First-principles data

When TiAgAl3 (P3m1) is calculated with MS-PBEl, the volume is 18.2 Å³ per atom. We ran r2SCAN+rVV10 on C12S2Cl10 (C2/c) and found that its volume is 17.8 Å³ per atom. As measured, it has a volume of 18.77 Å³/atom (298 K, diffraction). When Mn3Al (Pmmm) is calculated with DFT-r2SCAN, the volume is 13.9 Å³ per atom. We ran r2SCAN+D3(BJ) on ZnSe (P42/mnm) and found that its volume is 23.5 Å³ per atom. In the lab, ZnSe (F-43m) shows a volume of 22.76 Å³/atom (diffraction). We ran r2SCAN+rVV10 on Cu3BS4 (I-42m) and found that its volume is 15.5 Å³ per atom. We ran PET-MAD-S 1.6 (machine-learned potential) on Cu6BiSbSe8 (Amm2) (biaxial ε∥ = +2.4%, (001) plane) and found that its volume is 23.4 Å³ per atom. We ran r2SCAN-L on chalcopyrite AgGaSe2 (I-42d) and found that its volume is 25.2 Å³ per atom. Experimentally, AgGaSe2 (I-42d) has a volume of 24.42 Å³/atom (diffraction). When MnP-type NiSi (Pnma) (ε_[010] = +1.5%, uniaxial) is calculated with HISS, the volume is 11.6 Å³ per atom. Experimentally, unstrained NiSi (Pnma) has a volume of 12.15 Å³/atom (diffraction). We ran DFT-r2SCAN on LaRhSn (Pnma) and found that its volume is 23.2 Å³ per atom. When CsInS2 (I-4m2) is calculated with SG4, the volume is 28.6 Å³ per atom. We ran DFT-PBEsol on ordered InP0.5As0.25Sb0.25 (I-4) and found that its volume is 28.2 Å³ per atom. We ran DFT-r2SCAN on Pt2RhSi (Fmmm) and found that its volume is 14.2 Å³ per atom. When C13H18ClNO2S (P-1) is calculated with r2SCAN+rVV10, the volume is 9.0 Å³ per atom. We ran DFT-PBEsol on Mg2Co2Ga3 (C2/m) and found that its volume is 15.1 Å³ per atom. We ran r2SCAN+U on LaMoO3 (R-3) and found that its volume is 14.7 Å³ per atom. When InGa3BAs5 (R3m) (at 8 GPa) is calculated with PET-OMAD-S (machine-learned potential), the volume is 19.9 Å³ per atom. When Ti2NbCo (P4/mmm) is calculated with DFT-PBEsol, the volume is 14.7 Å³ per atom. When MgZnSn2As4 (I-4) (+2% biaxial strain in the (100) plane) is calculated with DFT-PBEsol, the volume is 26.7 Å³ per atom. When Pu3I3Cl5 (Amm2) is calculated with r2SCAN+rVV10, the volume is 37.0 Å³ per atom. We ran DFT-r2SCAN on MgZr6Al (P4/mmm) and found that its volume is 21.7 Å³ per atom. When Zr3Ni4As4 (Pm) is calculated with DFT-PBEsol, the volume is 15.8 Å³ per atom. We ran DFT-r2SCAN on Ni12Ga7GeAs4 (Pm) and found that its volume is 13.3 Å³ per atom. When NaAg2OsCl8 (P2/m) is calculated with r2SCAN+rVV10, the volume is 23.6 Å³ per atom. We ran PET-OMAD-S (machine-learned potential) on BaTiSb2 (Cmcm) and found that its volume is 29.9 Å³ per atom.